{"compound": "P-3m1 Sb2Te(0001)/I4/mmm Ca2ZnN2(001)", "method": "r2SCAN+rVV10", "shortest interatomic distance across the interface [angstrom]": 3.20, "interfacial dipole energy [eV]": 1.99}
{"compound": "Ag3Ga", "space_group": "Imm2", "method": "r²SCAN", "shear elastic modulus [GPa]": 25.7, "Young modulus [GPa]": 70.8, "negative ratio of transverse to axial strain": 0.38, "density [g/cm³]": 9.65, "bulk modulus B [GPa]": 97.9, "universal elastic anisotropy index": 0.68}
{"compound": "MnZr8", "space_group": "I4/mmm", "method": "r²SCAN", "color coordinate L*": 79, "CIE a*": 3, "color parameter b*": 1, "CIELAB chroma C*": 3}
{"compound": "Al2As5Ga2In", "space_group": "Cm", "system": "under biaxial strain of -2.4% in the (010) plane", "method": "GGA-PBEsol", "frequency of the lowest Γ-point optical mode (negative values denote imaginary frequencies) [1/cm]": 50.47}
{"compound": "Hf4N5Ti", "space_group": "I4/m", "method": "r²SCAN", "PDOS(E_F) of hafnium 5d orbitals per eV per atom of Hf": 0.36, "PDOS(E_F) of titanium 3d orbitals per eV per atom of Ti": 1.03, "PDOS(E_F) of nitrogen 2p orbitals per eV per atom of N": 0.090}
{"compound": "C40 CrSi2", "space_group": "P6222", "method": "r²SCAN", "r2SCAN phonon thermal conductivity in the a direction at 300 K from Boltzmann transport theory [W m-1 K-1]": 25.29, "BTE-calculated b-direction phonon thermal conductivity κ_ph at 300 K in r2SCAN [W m-1 K-1]": 25.29, "c-axis lattice thermal conductivity at 300 K from the Boltzmann transport equation with r2SCAN [W m-1 K-1]": 34.37, "Λ at κ_cum/κ_L = 0.5 (r2SCAN phonon BTE, 300 K) [nm]": 39.1, "average LTC at 300 K excluding isotope scattering, from r2SCAN Boltzmann transport calculations [W m-1 K-1]": 30.42, "fractional four-phonon contribution to the inverse lifetime of heat-carrying phonons at 300 K from Boltzmann transport theory at the r2SCAN level [%]": 4.7, "measured": "thermal conductivity 10.5 W/(m K) (single crystal, in the basal plane, 300 K, less the electrons' part), thermal conductivity 14.5 W/(m K) (single crystal, along c, 300 K, less the electrons' part)"}
{"compound": "Sn2SF2", "space_group": "C2/m", "method": "r2SCAN+rVV10 shifted to the HSE06 gap", "calculated absorption onset relative to the band gap [eV]": 0.28, "direct absorption onset at α = 10 μm⁻¹ [eV]": 3.03, "α at 589 nm (direct transitions only) [per μm]": 0.00, "ideal solar conversion efficiency of a 0.5 micron thick PV cell without phonon-assisted absorption [%]": 12.3}
{"compound": "CoGeSm", "space_group": "Pnma", "method": "r²SCAN", "mean Bader effective charge Q_B of Sm [e]": 1.38, "mean Bader effective charge Q_B of Co [e]": -0.41, "mean Bader effective charge Q_B of Ge [e]": -0.97}
{"compound": "Cu5Cr2O2(PO4)4", "space_group": "C2", "method": "r2SCAN+U shifted to the HSE06 gap", "direct absorption onset at α = 1 μm⁻¹ [eV]": 2.95, "calculated absorption onset relative to the band gap [eV]": 0.03, "direct absorption onset at α = 10 μm⁻¹ [eV]": 3.02, "α at 589 nm (direct transitions only) [per μm]": 0.00, "ideal solar conversion efficiency of a 0.5 micron thick PV cell without phonon-assisted absorption [%]": 5.1}
{"compound": "Mg3RhSn3", "space_group": "P63/mmc", "method": "r²SCAN", "bulk modulus K [GPa]": 60}
{"compound": "MoV6W3", "space_group": "Amm2", "system": "lattice parameters set to Nb6MoW3 values", "method": "GGA-PBEsol", "DOS within ~0.2 eV of E_F [states/eV per atom]": 1.273}
{"compound": "FeH2O10P3", "space_group": "P2_1/c", "method": "r2SCAN+U", "calculated band-gap energy [eV]": 3.2}
{"compound": "AgCoLa3", "space_group": "C2/m", "method": "r²SCAN", "PDOS(E_F) of lanthanum 5d orbitals per eV per atom of La": 0.77, "PDOS(E_F) of lanthanum 4f orbitals per eV per atom of La": 0.085, "PDOS(E_F) of cobalt 3d orbitals per eV per atom of Co": 0.31, "PDOS(E_F) of silver 4d orbitals per eV per atom of Ag": 0.043}
{"compound": "Ba3O12SrW2Zn2", "space_group": "R3m", "system": "Ba monovacancy, crystallographic site 3a located at 0, 0, 0.25", "method": "r2SCAN with HSE06 band edges", "E(2-/2+) - E_VBM [eV]": 1.04, "E_CBM - E(2-/2+) [eV]": 3.44}
{"compound": "AgBr6CsSn", "space_group": "P312", "method": "r2SCAN+rVV10", "m_e* (DOS) [m_e]": 1.2, "effective density of states in the conduction band at 300 K [cm⁻³]": 3.5e+19, "ΔE to next CB [eV]": 2.78, "effective mass (holes) [m_e]": 10, "valence-band density-of-states effective mass [m_e]": 14, "effective density of states for holes at T = 300 K [cm⁻³]": 1.3e+21}
{"compound": "Br8K3PbTl3", "space_group": "R-3m", "method": "r2SCAN+rVV10", "m_e* (DOS) [m_e]": 1.6, "effective density of states in the conduction band at 300 K [cm⁻³]": 5.2e+19, "ΔE to next CB [eV]": 0.16, "effective mass (holes) [m_e]": 1.6, "valence-band density-of-states effective mass [m_e]": 1.6, "effective density of states for holes at T = 300 K [cm⁻³]": 5.3e+19}
{"compound": "NiRhW2", "space_group": "Pmm2", "method": "r²SCAN", "ε_2 at 0.5 eV excluding the intraband (Drude) term": 66, "ε_2 at 0.75 eV excluding the intraband (Drude) term": 59, "ε_2 at 1 eV excluding the intraband (Drude) term": 51, "ε_2 at 1.25 eV excluding the intraband (Drude) term": 38, "ε_2 at 1.5 eV excluding the intraband (Drude) term": 29, "ε_2 at 2 eV excluding the intraband (Drude) term": 25}
{"compound": "Zr5Fe2", "space_group": "C2/c", "method": "r²SCAN", "d(log moment)/d(log volume)": 14.4, "bulk modulus B [GPa]": 94.2}
{"compound": "O5V3", "space_group": "P-1", "method": "r2SCAN+U", "effective density of states for holes at T = 300 K [cm⁻³]": 1.7e+20, "spacing between the uppermost valence band and the next one of like spin [eV]": 0.01}
{"compound": "CeCl6Mn", "space_group": "C2/m", "method": "r2SCAN+SOC", "cerium orbital moment m_orb for the [1 0 0.98] spin direction [Bohr magnetons]": -0.085, "orbital magnetic moment of cerium with spins along the b axis [Bohr magnetons]": -0.052}
{"compound": "Pt2Sn7Sr3", "space_group": "Cmmm", "method": "r²SCAN", "color coordinate L*": 79, "CIE a*": 0.00, "color parameter b*": 8, "CIELAB chroma C*": 8}
{"compound": "AsIn4Sb3", "space_group": "I-42m", "method": "r2SCAN+rVV10", "net magnetic moment μ [μB/atom]": 0.0}
{"compound": "CsSnSbF6", "space_group": "P3", "method": "HSE", "calculated band-gap energy [eV]": 5.3}
{"compound": "AlF32Ga6In8Mo", "space_group": "P1", "method": "r²SCAN", "remark": "the magnetic order is undecided", "maximum on-site magnetic moment [Bohr magnetons]": 1.68, "spontaneous magnetization [T]": 0.05, "energy by which FM order is favored over the best competing order [meV per magnetic atom]": 0.0}
{"compound": "GaInS2Se2Zn", "space_group": "P1", "method": "r²SCAN", "wavenumber of the most intense infrared band [1/cm]": 297, "intensity of the strongest infrared line [km/mol]": 328, "sum of infrared (IR) band intensities [km/mol]": 1795, "ω_LO,max [1/cm]": 363}
{"compound": "Y3Sb", "space_group": "P42/n", "method": "r2SCAN+rVV10", "density [g/cm³]": 5.43}
{"compound": "FeSi-type GeRu", "method": "r²SCAN", "frequency of the lowest Γ-point optical mode (negative values denote imaginary frequencies) [1/cm]": 117.8}
{"compound": "Zr3GeO8", "space_group": "I-42m", "system": "interstitial O", "method": "HSE", "E(2-/0) - E_VBM [eV]": 2.48, "E_CBM - E(2-/0) [eV]": 3.24}
{"compound": "CaS4Sn3", "space_group": "R-3m", "method": "r²SCAN", "density [g/cm³]": 4.44, "formation energy with respect to competing phases [meV per atom]": 99, "cohesive energy of the solid [eV/atom]": 3.82}
{"compound": "CuIn2Te4", "space_group": "C2/m", "method": "r2SCAN+rVV10", "shear elastic modulus [GPa]": 16.1, "Young modulus [GPa]": 40.9, "negative ratio of transverse to axial strain": 0.27, "density [g/cm³]": 6.43, "bulk modulus B [GPa]": 23.7, "universal elastic anisotropy index": 2.2}
{"compound": "Nb", "space_group": "Fddd", "method": "r²SCAN", "hyperbolic window width [eV]": 0.00, "average interband dielectric loss factor ε″ over the 800–2500 nm band": 32}
{"compound": "AsTa", "space_group": "I4_1md", "method": "r²SCAN", "atomic volume [Å³/atom]": 17}